First-principles data

At the a learned potential, harmonic, at constant volume, on a structure that the potential relaxed and DFT didn't level, La3Ga in Pm-3m shows a harmonic vibrational heat capacity at T = 298 K using a machine-learning force field (MLFF) of 98.8 J/(mol K).

At the a learned potential, harmonic, on a structure that the potential relaxed and DFT didn't level, rhombohedral BaK2O8S2 in No. 166 shows an upper-to-lower edge frequency ratio of the lowest phonon band gap (machine-learning potential, 1 if no gap) of 1.89, a zero-point vibrational energy (ZPVE) from a machine-learning interatomic potential of 82.7 meV atom⁻¹ and a S_vib (298 K, MLIP) of 290 J/(mol K).

At the PET-OMAD-S (machine-learned potential) level, B2 AlRu in No. 221 (at 6 GPa) shows a directionally averaged linear coefficient of thermal expansion (CTE) at 300 K of 7.490 ppm/K, a mode-averaged Grüneisen parameter at T = 300 K of 1.825, a constant-pressure heat capacity at 300 K of 44.38 J/(mol K) and an entropy at 298.15 K of 48.96 J/(mol K).

At the PBEsol, harmonic level, B2SO6 in Ibam shows an ω_upper/ω_lower for the first phonon band gap (PBEsol, 1 if none) of 1.11, a ZPE (PBEsol) of 115.6 meV atom⁻¹ and a PBEsol vibrational entropy S_vib at 298 K of 101.7 J/(mol K).

According to PET-OMAD-S (machine-learned potential), LuAsO4 in I41/amd has a lowest optical-branch frequency at the BZ center (negative for an imaginary mode) of 95.95 1/cm, a directionally averaged linear coefficient of thermal expansion (CTE) at 300 K of -0.802 ppm/K, a mode-averaged Grüneisen parameter at T = 300 K of -0.114, a constant-pressure heat capacity at 300 K of 114.90 J/(mol K) and an entropy at 298.15 K of 133.38 J/(mol K).

According to PBEsol, harmonic, at constant volume, orthorhombic BaHSn in No. 63 has a harmonic Cv(298 K) from PBEsol of 59.1 J/(mol K).

At the DFT (PBEsol) level, Cu3Au-type Pt3Sc shows a lowest optical-branch frequency at the BZ center (negative for an imaginary mode) of 125.9 1/cm, a directionally averaged linear coefficient of thermal expansion (CTE) at 300 K of 8.753 ppm/K, a mode-averaged Grüneisen parameter at T = 300 K of 2.301, a constant-pressure heat capacity at 300 K of 98.44 J/(mol K) and an entropy at 298.15 K of 142.44 J/(mol K).

At the PBEsol, quasi-harmonic to first order, at constant pressure, with the electrons' part, if any level, hexagonal BaNbO6Ta in No. 174 shows a constant-pressure heat capacity at 300 K calculated with PBEsol of 173.7 J/(mol K).

According to harmonic phonons (r2SCAN, with PBEsol+U's Born charges), triclinic Cu3Mo2O9 in No. 2 has a r2SCAN vibrational entropy at 298 K of 312 J/(mol K), a lowest phonon frequency at cell-doubling wave vectors from r2SCAN (negative values denote imaginary modes) of 40 1/cm, a r2SCAN frequency of the highest-lying Γ phonon before the LO-TO correction of 956 1/cm, a mean phonon wavenumber at the r²SCAN level of 367 1/cm, a ZPVE (r²SCAN) of 68.2 meV atom⁻¹ and a frequency of the leading phonon instability in r²SCAN (negative, 0 if no mode is unstable) of 0 1/cm.

At the PET-OMAD-S (machine-learned potential) level, SrGa4 in Fmmm shows a directionally averaged linear coefficient of thermal expansion (CTE) at 300 K of 25.10 ppm/K, a mode-averaged Grüneisen parameter at T = 300 K of 1.992, a constant-pressure heat capacity at 300 K of 126.00 J/(mol K) and an entropy at 298.15 K of 202.30 J/(mol K).

According to DFT (PBEsol), tetragonal B2NbTa in No. 123 has a lowest optical-branch frequency at the BZ center (negative for an imaginary mode) of 184.0 1/cm, a directionally averaged linear coefficient of thermal expansion (CTE) at 300 K of 4.531 ppm/K, an in-plane (⊥ c) coefficient of linear thermal expansion at 300 K of 4.534 ppm/K, a linear thermal expansion coefficient parallel to the c axis at 300 K of 4.525 ppm/K, a mode-averaged Grüneisen parameter at T = 300 K of 1.404 and a constant-pressure heat capacity at 300 K of 72.44 J/(mol K).

At the r2SCAN, quasi-harmonic to first order, at constant pressure, with the electrons' part, if any level, orthorhombic BaNiO5Tb2 in No. 71 shows a CP (r²SCAN, T = 300 K) of 192.6 J/(mol K).

At the DFT (PBEsol) level, GaSb-I (at 3 GPa) shows a directionally averaged linear coefficient of thermal expansion (CTE) at 300 K of 3.913 ppm/K, a mode-averaged Grüneisen parameter at T = 300 K of 0.536, a constant-pressure heat capacity at 300 K of 47.36 J/(mol K) and an entropy at 298.15 K of 75.90 J/(mol K). As measured, GaSb (F-43m) at ambient pressure has a Grüneisen parameter of 0.75 (high-temperature value, thermal expansion), a heat capacity of 47.61 J/(mol K) and a standard entropy of 77.36 J/(mol K) (298 K). As measured, GaSb (zincblende, F-43m) at ambient pressure has a linear thermal expansion coefficient of 6.9 10⁻⁶/K (300 K).

At the a learned potential, quasi-harmonic to first order, at constant pressure, on a structure that the potential relaxed and DFT didn't level, cubic BHgMgPd6 in No. 216 shows a constant-pressure heat capacity at 300 K from a machine-learning potential of 209.7 J/(mol K).

According to a learned potential, harmonic, on a structure that the potential relaxed and DFT didn't, SrNiN in P42/mmc has an upper-to-lower edge frequency ratio of the lowest phonon band gap (machine-learning potential, 1 if no gap) of 1.61, a zero-point vibrational energy (ZPVE) from a machine-learning interatomic potential of 52.6 meV atom⁻¹ and a S_vib (298 K, MLIP) of 76.5 J/(mol K).

According to a learned potential, harmonic, on a structure that the potential relaxed and DFT didn't, orthorhombic GdH4Ir2Mg in No. 38 (element: H) has an upper-to-lower edge frequency ratio of the lowest phonon band gap (machine-learning potential, 1 if no gap) of 1.76, a zero-point vibrational energy (ZPVE) from a machine-learning interatomic potential of 118.2 meV atom⁻¹, a S_vib (298 K, MLIP) of 173.6 J/(mol K), an average vibrational frequency of H from a machine-learning potential of 1143 1/cm and an rms displacement of H along one axis at 298 K from a machine-learned potential of 0.168 Å.

At the a learned potential, harmonic, on a structure that the potential relaxed and DFT didn't level, Ti2Ge2SbTe in P4mm shows an upper-to-lower edge frequency ratio of the lowest phonon band gap (machine-learning potential, 1 if no gap) of 1.06, a zero-point vibrational energy (ZPVE) from a machine-learning interatomic potential of 32.2 meV atom⁻¹ and a S_vib (298 K, MLIP) of 192.0 J/(mol K).

According to a learned potential, harmonic, at constant volume, on a structure that the potential relaxed and DFT didn't, orthorhombic GeSnY in No. 63 (element: Sn) has a harmonic vibrational heat capacity at T = 298 K using a machine-learning force field (MLFF) of 72.0 J/(mol K).

At the a learned potential, quasi-harmonic to first order, at constant pressure, on a structure that the potential relaxed and DFT didn't level, Ba4Hg3 in I-43d shows a constant-pressure heat capacity at 300 K from a machine-learning potential of 178.5 J/(mol K).

According to PBEsol+DMFT at 600 K with a fixed double counting, paramagnetic, hexagonal Sn5Ti6 in No. 194 (double counting: fixed, kelvin: 600) has a theoretical paramagnetic-phase band gap from dynamical mean-field theory of 0.0 eV, a m*/m_band (DMFT) of 1.3, a DMFT Sommerfeld coefficient Cel/T per formula unit of 38.1 mJ/(mol K²), a largest long-time local moment (z component, paramagnetic DMFT) of 0.3 μB and a largest DMFT instantaneous on-site magnetic moment (z component) of 1.70 μB. In the lab, Sn5Ti6 (P63/mmc) shows a band gap of 0 eV (a metal, no gap) and a Sommerfeld coefficient of 40 mJ/(mol K²) (at a low temperature, from the heat capacity).

According to a learned potential, harmonic, on a structure that the potential relaxed and DFT didn't, trigonal Au3RbS2 in No. 164 (element: Rb) has an upper-to-lower edge frequency ratio of the lowest phonon band gap (machine-learning potential, 1 if no gap) of 2.53, a zero-point vibrational energy (ZPVE) from a machine-learning interatomic potential of 26.3 meV atom⁻¹, a S_vib (298 K, MLIP) of 273.0 J/(mol K), an average vibrational frequency of Rb from a machine-learning potential of 57 1/cm and an rms displacement of Rb along one axis at 298 K from a machine-learned potential of 0.183 Å.

At the PET-OMAD-S (machine-learned potential) level, Ru3Ir in Pm-3m shows a directionally averaged linear coefficient of thermal expansion (CTE) at 300 K of 7.314 ppm/K, a mode-averaged Grüneisen parameter at T = 300 K of 2.506, a constant-pressure heat capacity at 300 K of 95.60 J/(mol K) and an entropy at 298.15 K of 122.72 J/(mol K).

At the DFT (PBEsol) level, trigonal O6PbSb2 in No. 162 shows a lowest optical-branch frequency at the BZ center (negative for an imaginary mode) of 75.96 1/cm, a directionally averaged linear coefficient of thermal expansion (CTE) at 300 K of 6.675 ppm/K, a mode-averaged Grüneisen parameter at T = 300 K of 0.844, a constant-pressure heat capacity at 300 K of 172.26 J/(mol K) and an entropy at 298.15 K of 198.45 J/(mol K).

At the PET-OMAD-S (machine-learned potential) level, CdHgS2 in P-4m2 shows a directionally averaged linear coefficient of thermal expansion (CTE) at 300 K of 3.420 ppm/K, a mode-averaged Grüneisen parameter at T = 300 K of 0.393, a constant-pressure heat capacity at 300 K of 93.48 J/(mol K) and an entropy at 298.15 K of 161.16 J/(mol K).